GeTe (I4mm)
functional: optB86b-vdW
ΔH_f: -0.10 eV atom⁻¹
observed: GeTe (R3m): formation enthalpy = -7.8 kcal/mol, or -0.169 eV/atom (298 K)

PN2H (P212121)
functional: r²SCAN+rVV10
ΔH_f: -0.52 eV atom⁻¹

FeB-type TiB
functional: r²SCAN
ΔH_f: -0.89 eV atom⁻¹
observed: formation enthalpy = -160 kJ/mol (298 K)

YTeSeS (Cmcm)
functional: r²SCAN+rVV10
ΔH_f: -1.43 eV atom⁻¹

KCl2F (R3m)
functional: HSE06
ΔH_f: -1.38 eV atom⁻¹

CrMoB4 (Immm)
functional: PBEsol
ΔH_f: -0.34 eV atom⁻¹

CoPtCuAl3 (P4mm)
functional: PET-OMat-S (machine-learned potential)
ΔH_f: -0.58 eV atom⁻¹

SrFe2O(BO3)2 (R-3)
functional: r²SCAN+U
ΔH_f: -2.40 eV atom⁻¹

AgI (P63/mmc)
functional: r²SCAN+D4
ΔH_f: -0.16 eV atom⁻¹
observed: AgI (P63mc): formation enthalpy = -62 kJ/mol (at 298 K, from a thermochemical table)

TiMoHfC (P63mc)
functional: LDA
remark: doubtful: it includes the strain energy of another functional's geometry
ΔH_f: -0.31 eV atom⁻¹

KIO3 (Pc)
functional: r²SCAN
ΔH_f: -0.99 eV atom⁻¹
observed: KIO3 (P1): formation enthalpy = -501.4 kJ/mol, or -1.039 eV/atom (298 K)

Co2O2(SO4)·3H2O (Cc)
functional: HSE06
ΔH_f: -1.14 eV atom⁻¹

U2FeSb4 (P-4m2)
functional: PBE
ΔH_f: -0.27 eV atom⁻¹

ZnMoN2 (P63mc)
functional: r²SCAN
ΔH_f: -0.43 eV atom⁻¹

Mn3WO6 (R3)
functional: r²SCAN+U
ΔH_f: -2.13 eV atom⁻¹

Nb4Ta2C3 (C2/m)
functional: PBE
ΔH_f: -0.59 eV atom⁻¹